Entropy at 300 K: theory against experiment

delta-Al3Ni2: calculated: PBEsol 118 J/(K mol Al3Ni2); PET-OMAD-S (machine-learned potential) 118.2 J/(K mol Al3Ni2) | lab: 136.5 J/(mol K) (standard entropy, δ, 298 K); 136.4 J/(mol K) (standard entropy, hexagonal, 298 K)
cubic Laves phase LaAl2 (Fd-3m): calculated: PBEsol 97.02 J/(K mol LaAl2); PET-OMAD-S (machine-learned potential) 105.1 J/(K mol LaAl2) | lab: 23.6 cal/(mol K) (standard entropy, 298 K)
hcp Y: calculated: PBEsol 44.47 J/(K mol Y); PET-OMAD-S (machine-learned potential) 44.93 J/(K mol Y) | lab: 44.4 J/(mol K) (standard entropy, 298.15 K, evaluated compilation); 10.62 cal/(mol K) (standard entropy, SOL-A, 298 K); 44.5 J/(mol K) (standard entropy, α, 298 K)
cubic TiC: calculated: PBEsol 23.82 J/(K mol TiC); r²SCAN 24.34 J/(K mol TiC); PBE 25.36 J/(K mol TiC) | lab: 24.2 J/(mol K) (standard entropy, 298.15 K); 24.7 J/(mol K) (standard entropy, cubic, 298 K); 24.23 J/(mol K) (standard entropy, 298 K); 24.3 J/(mol K) (standard entropy, B1, 298 K)
scheelite-type KTcO4 (I41/a): calculated: PBEsol 162.2 J/(K mol KTcO4); PET-OMAD-S (machine-learned potential) 165.9 J/(K mol KTcO4) | lab: 164.78 J/(mol K) (standard entropy, 298 K); 164.8 J/(mol K) (standard entropy, 298.15 K, low-temperature calorimetry)
scheelite SrWO4: calculated: PBEsol 141.8 J/(K mol SrWO4); r²SCAN 138.2 J/(K mol SrWO4); PET-OMAD-S (machine-learned potential) 143.9 J/(K mol SrWO4) | lab: 138 J/(mol K) (standard entropy, tetragonal, 298 K); 134 J/(mol K) (standard entropy, 298 K)
B1 BaO: calculated: PBEsol 73.3 J/(K mol BaO); PBE 74.94 J/(K mol BaO); LDA 70.24 J/(K mol BaO) | lab: 70.4 J/(mol K) (standard entropy, 298 K); 72.07 J/(mol K) (standard entropy, 298 K); 72.1 J/(mol K) (standard entropy, cubic, 298 K); 70.42 J/(mol K) (standard entropy, 298 K)
marcasite FeTe2: calculated: r²SCAN 94.44 J/(K mol FeTe2); PET-OMAD-S (machine-learned potential) 97.47 J/(K mol FeTe2); PBEsol 93.75 J/(K mol FeTe2) | lab: 100.3 J/(mol K) (standard entropy, 298 K); 100 J/(mol K) (standard entropy, 298.15 K, evaluated compilation); 23.94 cal/(mol K) (standard entropy, ε, 298 K)